Calculated properties

formula & space group & system & theory & remark & calculated energy gap [eV] & experiment \\
\hline
Sr2CuO2I & Pmmn & - & HSE06 & - & 3.61 & - \\
LiOH·H$_{2}$O & No. 12 & - & HSE06 & - & 6.62 & - \\
Ga$_{7}$P$_{3}$Sb$_{4}$ & No. 160 & - & BLYP+D3(BJ) & - & 0.00 & - \\
NaBa(CO$_{3}$)F & No. 187 & - & evGW0 & - & 7.01 & - \\
potassium fluorotrioxochromate(VI) & No. 9 & - & HSE06 & - & 4.18 & - \\
simple cubic elemental silicon & - & under biaxial strain of +2% in the (111) plane & r²SCAN+D3(BJ) & - & 0.00 & unstrained Si (phase not stated): band gap 1.1 eV (indirect, bulk) \\
hexagonal La2O2S & P-3m1 & +2.4% biaxial strain in the (0001) plane & HSE06@PBE & - & 4.47 & - \\
CsRbHfF6 & P3m1 & - & HSE06@PBE & - & 9.63 & - \\
monoclinic GaTe & C2/m & - & PBE+D3(BJ) & - & 0.78 & band gap 1.8 eV (layered, 0 K) \\
NbSeBr & R3m & - & HSE06 & - & 1.16 & - \\
Y2O2Te & I4/mmm & - & G0W0 with spin-orbit coupling & - & 2.23 & - \\
KPt$_{4}$Ga$_{2}$ & No. 140 & - & r²SCAN & - & 0.00 & - \\
ZnB2C2 & Pnnm & - & HSE06 & - & 1.40 & - \\
Hg$_{5}$In$_{2}$Te$_{8}$ & No. 119 & - & HSE06 & - & 0.81 & Hg5In2Te8 (sphalerite superlattice): band gap 0.7 eV (298 K) \\
CsCuTe & No. 194 & - & HSE06 & - & 1.49 & - \\
cubic perovskite caesium cadmium fluoride & - & start: r²SCAN & GW (G₀W₀@r²SCAN) & - & 6.98 & - \\
Ti$_{2}$O$_{3}$(C$_{4}$O$_{4}$) & No. 65 & - & r²SCAN+rVV10 & - & 1.54 & - \\
YSbF$_{6}$ & No. 6 & - & HSE06 & - & 5.39 & - \\
MgSnO3 & R32 & - & HSE06+D3(BJ) & - & 4.00 & MgSnO3 (phase not stated): optical gap 3.38 eV (film, direct allowed, spray-deposited from 1:1 Mg:Sn solution, annealed at 500 C, Tauc plot) \\
AlTeBr$_{3}$Cl$_{4}$ & No. 146 & - & r²SCAN+D4 & - & 3.35 & - \\
ZnCd$_{3}$O$_{4}$ & No. 215 & - & HSE06 & - & 1.22 & ZnCd3O4 (alloy, Fm-3m): optical gap 2.8 eV \\
(100) t-hafnium(IV) oxide surface & - & 3.6 Å thick & HSE06@PBE & - & 5.59 & bulk HfO2 (monoclinic, P21/c): band gap 5.7 eV \\
B$_{3}$Sb$_{2}$As & No. 44 & under biaxial strain of +0.75% in the (001) plane & PBEsol+D3(BJ) & - & 0.58 & - \\
KSrIrH$_{6}$ & No. 216 & - & G0W0 with spin-orbit coupling & - & 5.03 & - \\
rutile SnO2 & P42/mnm & started as Pnnm & MS2 & - & 1.38 & band gap 3.8 eV (rutile, powder, UV-vis-NIR diffuse reflectance) \\
wurtzite boron monophosphide & No. 186 & under biaxial strain of +0.8% in the (11$\bar{2}$0) plane & GW (G₀W₀@PBE) & - & 1.65 & unstrained BP (F-43m): band gap 2.0 eV (300 K) \\
Li2Mg3Ge2 & Ibam & - & r²SCAN & - & 0.06 & - \\
ScTa2W3Pt2 & P4/mmm & - & GGA-PBE & - & 0.00 & - \\
potassium metaperiodate & No. 141 & - & r²SCAN & - & 3.34 & - \\
ScAlN$_{2}$ & No. 129 & - & LDA & doubtful: the gap is so narrow that the bands may be crossed or inverted & 0.10 & - \\
CsCr$_{3}$As$_{3}$ & No. 11 & nonmagnetic calculation & r²SCAN+rVV10 & - & 0.00 & - \\
WMoSTe$_{3}$ & No. 12 & - & HSE06 & - & 0.93 & - \\